DFT results

| compound | symmetry | case | functional | remark | result | measured |
|---|---|---|---|---|---|---|
| Cu15O12(AsO4)2 | P1 | - | r2SCAN | - | ρ 5.66 g/cc; formation energy ΔE_cp relative to the most competing phases 58 meV/atom; E_coh per atom 4.09 eV/atom | - |
| SrMg2RhZn | P4/mmm | - | r2SCAN | - | modulus of elasticity in shear 16.8 GPa; Young's modulus 45.7 GPa; Poisson's ratio (μ) 0.36; ρ 4.18 g/cc; bulk modulus 52.9 GPa; universal elastic anisotropy (A_U) 7.6 | - |
| Ti12Sr16O39 | P1, triclinic | - | r²SCAN+U | - | elastic constant C45 0.0 GPa; elastic constant C46 0.0 GPa; elastic constant C56 0.0 GPa | - |
| Mn3NbFe2 | P4/mmm | - | r2SCAN | - | calculated E_g 0.00 eV | - |
| ZnVSiO5 | P-1 | at 600 K | r²SCAN+U | - | median phonon mean free path for heat conduction 4.1 nm; median v_g (heat carriers) 3.3 km/s; median lifetime of heat-carrying phonons 1.6 ps | - |
| SnHgCu2S4 | I-42m, tetragonal | - | r²SCAN+SOC | - | average volume per atom 21.3 A^3/atom | - |
| Ga12PtY4 | Im-3m, cubic | - | r2SCAN | metallic, and in good metals electrons carry most of the heat | electronic thermal conductivity from the Wiedemann–Franz law at 300 K 26 W m⁻¹ K⁻¹; K/μ 1.43; v_l 4.83 km/s; shear wave velocity 2.91 km/s; average speed of sound 3.21 km/s; characteristic Debye temperature Θ 361 K; κ_ph,min 0.85 W m⁻¹ K⁻¹ | - |
| TlK2AsI6 | R3, rhombohedral | - | r²SCAN+D4 | - | static dielectric constant 22.2 | - |
| Bi4SnS7 | P21/m | 119Sn Mössbauer spectrum | r²SCAN+rVV10 | - | δ(Sn) relative to CaSnO3 or SnO2 3.71 mm/s; Sn quadrupole splitting 0.68 mm/s; Sn-site V_zz -8.00 ×10²¹ V/m²; EFG asymmetry parameter η at the Sn site 0.35 | - |
| CeLi2P2 | P-3m1, trigonal | - | r²SCAN+rVV10 | - | formation enthalpy -1.13 eV/atom | - |
| Li3H3As2 | Pm, monoclinic | - | r²SCAN+D4 | - | calculated lowest direct bandgap 2.021 eV | - |
| La2Ni4CuGe3 | P-4m2 | - | r2SCAN | - | elastic constant C11 198 GPa; elastic constant C12 58.7 GPa; elastic constant C13 103 GPa; elastic constant C33 161 GPa; elastic constant C44 46.1 GPa; elastic constant C66 19.5 GPa | - |
| Cu2Al2SeS3 | C2 | - | HSE06 | - | magnetization M 0.00 μB/atom | - |
| Rh4AsP | P4/mmm, tetragonal | - | r2SCAN | - | average QTAIM charge of Rh -0.07 e; average QTAIM charge of As 0.22 e; average QTAIM charge of P 0.07 e | - |
| TiSi2O6 | P-1, triclinic | (001) surface | r2SCAN | - | surface ionization potential 8.46 eV | - |
| Li6MgHf4Ir4Sn5 | I-4 | - | r2SCAN | - | magnetization M 0.00 μB/atom | - |
| Zn2Ni3Y | P6/mmm, hexagonal | - | PBEsol | without LO-TO splitting | ω_max(Γ) 312 cm^-1 | - |
| SiSbTe3 | R-3, rhombohedral | 2D sheet, 1-layer slab | HSE06+D3 | - | calculated lowest direct bandgap 1.870 eV | bulk SiSbTe3 (R-3): band gap 0.6 eV (powder, optical absorption edge) |
| BaSr9Ca2 | P4/mmm | - | r2SCAN | - | saturation magnetic polarisation J_s 0.037 T; spin polarisation at the Fermi level -11 % | - |
| Ra2PuO10P2 | C2/m, monoclinic | - | r²SCAN+U | - | saturation magnetic polarisation J_s 0.094 T | - |
| Y3AuGa3 | C2/m | - | r2SCAN | - | average Bader volume per Y atom 17.2 Å^3; average Bader volume per Au atom 28.0 Å^3; average Bader volume per Ga atom 26.0 Å^3 | - |
| kesterite copper zinc silicon selenide | - | - | r2SCAN | - | energy above the convex hull 0.0 meV/atom; E_coh per atom 3.50 eV/atom; ρ 5.27 g/cc | Cu2ZnSiSe4 (wurtz-stannite, Pmn21): density 5.242 g/cm³ (300 K, X-ray) |
| RuW | Imma, orthorhombic | - | optB86b-vdW | doubtful: it includes the strain energy of another functional's geometry | formation enthalpy 0.25 eV/atom | - |
| GdNaSe2 | R-3m, rhombohedral | - | PBEsol ΔSCF, scaled to measurement | - | predicted lowest Ce³⁺ 4f → 5d excitation energy 2.72 eV | - |